[DFT (r2SCAN)] tetragonal PaRuAsH (P4/nmm): V/N = 14.6 A^3/atom
[DFT (r2SCAN)] Heusler Co2NbAl (Fm-3m): maximum on-site magnetic moment = 1.20 μ_B, μ_0M_s = 0.45 T, absolute DOS spin polarization at EF = 100 %, E(lowest non-FM order) − E(FM) = 125 meV per magnetic atom [experimental value: ordered moment = 0.67 μB (for Co), saturation moment per atom = 0.338 μB (L2_1)]
[DFT (r2SCAN)] Ga5AlN2As4 (Cm): density of states within about 0.4 eV of the Fermi energy = 0.025 states/eV per atom
[DFT (r2SCAN)] trigonal TiNbCP (P3̄m1): imaginary dielectric function ε2 (interband only) at 0.5 eV = 67, imaginary dielectric function ε2 (interband only) at 0.75 eV = 50, imaginary dielectric function ε2 (interband only) at 1 eV = 40, imaginary dielectric function ε2 (interband only) at 1.25 eV = 32, imaginary dielectric function ε2 (interband only) at 1.5 eV = 28, imaginary dielectric function ε2 (interband only) at 2 eV = 20